How well do first-principles methods describe β-UO2(SO4)?

### Formation energy
| source | value | notes |
|---|---|---|
| DFT-r2SCAN | -2.368 eV/atom | calculated |
| expt. | -1845.6 kJ/mol, or -2.391 eV/atom | formation enthalpy, β, 298.15 K, solution calorimetry |
| expt. | -1845.1 kJ/mol, or -2.3904 eV/atom | formation enthalpy, β, 298.15 K, solution calorimetry |

### Volume
| source | value | notes |
|---|---|---|
| DFT-r2SCAN | 15.53 Å³/atom | calculated |
| expt. | 15.08 Å³/atom | diffraction |